## NiCo2SiGe (space group P-6m2)
MS-B86bl results
V/N: 12 A^3/atom

## NaTmO2 (space group R-3m)
r2SCAN results
V/N: 13 A^3/atom

## ZrPtSi (space group P63mc)
PBEsol results
V/N: 17 A^3/atom
measured: ZrPtSi (Pnma): volume = 16.17 Å³/atom (295 K, diffraction)

## Hf2Pt2Se7Te (space group P3m1)
r²SCAN+rVV10 results
V/N: 24 A^3/atom

## WSi3C4 (space group Amm2)
MACE-MPA-0 (machine-learned potential) results
V/N: 11 A^3/atom

## NH4B3O5 (space group C2/c)
r2SCAN results
V/N: 7 A^3/atom

## TlMgBiI6 (space group P312)
HSE06 results
V/N: 45 A^3/atom

## Pb2AlNbO6 (space group Fm-3m)
SOGGA results
V/N: 12 A^3/atom

## Sr2PdIn8 (space group P4/mmm)
r2SCAN results
V/N: 26 A^3/atom

## C7H3IN4 (space group P21), at p = 3 GPa
PET-OMAD-S+D3(BJ) (machine-learned potential) results
V/N: 11 A^3/atom
measured: C7H3IN4 (P21) at ambient pressure: volume = 13.22 Å³/atom (100 K, diffraction)

## Ga2Al3P5 (space group Cm), -0.75% uniaxial strain along [100]
GFN1-xTB (tight binding) results
V/N: 22 A^3/atom

## La2CoPt3Si4 (space group P-4m2)
r2SCAN results
V/N: 18 A^3/atom

## CaIn2I4 (space group C2/m)
r²SCAN+rVV10 results
V/N: 39 A^3/atom

## rutile vanadium dioxide, -0.75% uniaxial deformation along [110]
MACE-MPA-0 (machine-learned potential) results
V/N: 10 A^3/atom
measured: unstrained VO2 (P42/mnm): volume = 9.77 Å³/atom (diffraction)

## Ba2Sr (space group Immm)
r2SCAN results
V/N: 64 A^3/atom

## Ti2V2Mo (space group C2/m)
r2SCAN results
V/N: 15 A^3/atom